DFT results

As measured, AgAuTe4 (P2/c) has a density of 8.161 g/cm³ (sylvanite, calculated from cell, X-ray cell). r²SCAN+rVV10 gives AgAuTe4 (P2/c) an energy above the convex hull of 0.0 meV/atom, an energy of cohesion of 2.91 eV atom⁻¹, a N(E<sub>F</sub>) of 0.04 per eV per atom, an unrenormalized Sommerfeld coefficient γ<sub>0</sub> of 0.60 mJ/(mol K²), a crystal density of 7.95 g/cm^3 and a formation energy per atom including spin-orbit coupling of -0.075 eV atom⁻¹.
PBEsol+DMFT gives tetragonal Na<sub>3</sub>RhO<sub>4</sub> (I4/mmm, #139) a coefficient of the T-linear term in the electronic heat capacity of 21.224 mJ/(mol K²).
PBEsol+DMFT gives monoclinic Ni<sub>2</sub>Cu<sub>3</sub>Pt<sub>3</sub>Al<sub>2</sub> (Pm, #6) a coefficient of the T-linear term in the electronic heat capacity of 27.22 mJ/(mol K²).
Experiment gives CaSO4 (Cmcm) a linear thermal expansion coefficient of 16 10⁻⁶/K (293 to 873 K), a linear thermal expansion coefficient of 12.3 10⁻⁶/K (295 K, high-temperature X-ray powder diffraction) and a heat capacity of 97.2 J/(mol K). GGA-PBEsol gives tetragonal CaSO<sub>4</sub> (I4<sub>1</sub>/amd, #141) a frequency of the lowest Γ-point optical mode (negative values denote imaginary frequencies) of 86.09 1/cm, a directionally averaged linear coefficient of thermal expansion (CTE) at room temperature of 11.03 10⁻⁶/K, a CTE perpendicular to c at room temperature of 11.77 10⁻⁶/K, a linear thermal expansion coefficient parallel to the c axis at room temperature of 9.551 10⁻⁶/K, a Grüneisen parameter at room temperature of 1.099 and an isobaric heat capacity at room temperature of 100.80 J/(mol K).
r²SCAN gives Ir$_{2}$RhRuLa$_{8}$ (P2/m) an energy above the convex hull of 15 meV/atom, an energy of cohesion of 5.35 eV atom⁻¹, a N(E<sub>F</sub>) of 0.76 per eV per atom, an unrenormalized Sommerfeld coefficient γ<sub>0</sub> of 21.5 mJ/(mol K²), a crystal density of 7.12 g/cm^3 and a formation energy per atom including spin-orbit coupling of -0.547 eV atom⁻¹.
r²SCAN gives monoclinic Ce<sub>2</sub>Cu<sub>2</sub>Cd (C2/m, #12) an energy above the convex hull of 0.0 meV/atom, an energy of cohesion of 3.56 eV atom⁻¹, a N(E<sub>F</sub>) of 0.93 per eV per atom, an unrenormalized Sommerfeld coefficient γ<sub>0</sub> of 10.95 mJ/(mol K²) and a crystal density of 7.42 g/cm^3.
r²SCAN+rVV10 gives orthorhombic Cu<sub>2</sub>AlBr<sub>6</sub> (Ibam, #72) an energy above the convex hull of 40 meV/atom, an energy of cohesion of 3.06 eV atom⁻¹, a N(E<sub>F</sub>) of 0.59 per eV per atom, an unrenormalized Sommerfeld coefficient γ<sub>0</sub> of 12.51 mJ/(mol K²) and a crystal density of 4.06 g/cm^3.
r²SCAN, harmonic, at constant volume gives rhombohedral BaHgO<sub>2</sub> (R-3m, #166) a constant-volume heat capacity at 298 K (r2SCAN, harmonic approximation) of 87.2 J/(mol K).
r²SCAN gives monoclinic K<sub>2</sub>Na<sub>3</sub>P<sub>3</sub>O<sub>10</sub> (C2/c, #15) a vib. entropy (50 K) of 32 J/(mol K), a vib. entropy (100 K) of 115 J/(mol K), a vib. entropy (200 K) of 265 J/(mol K), a vib. entropy (298 K) of 382 J/(mol K), a vib. entropy (600 K) of 634 J/(mol K) and a vib. entropy (1000 K) of 844 J/(mol K).
When unstrained MnSi (B20, P213) is measured, the Sommerfeld coefficient is 36 mJ/(mol K²) (helical magnetic state). PBEsol+DMFT predicts that B20 MnSi (P2<sub>1</sub>3, #198) (+1.5% uniaxial strain along [001], other dimensions held) has a coefficient of the T-linear term in the electronic heat capacity of 11.502 mJ/(mol K²).
PBEsol+DMFT gives orthorhombic Pd<sub>3</sub>CoPtNi<sub>7</sub> (Pmm2, #25) a coefficient of the T-linear term in the electronic heat capacity of 224.8 mJ/(mol K²).
PBEsol+DMFT gives tetragonal ScFeCo<sub>2</sub>C (P4/mmm, #123) a coefficient of the T-linear term in the electronic heat capacity of 18.895 mJ/(mol K²).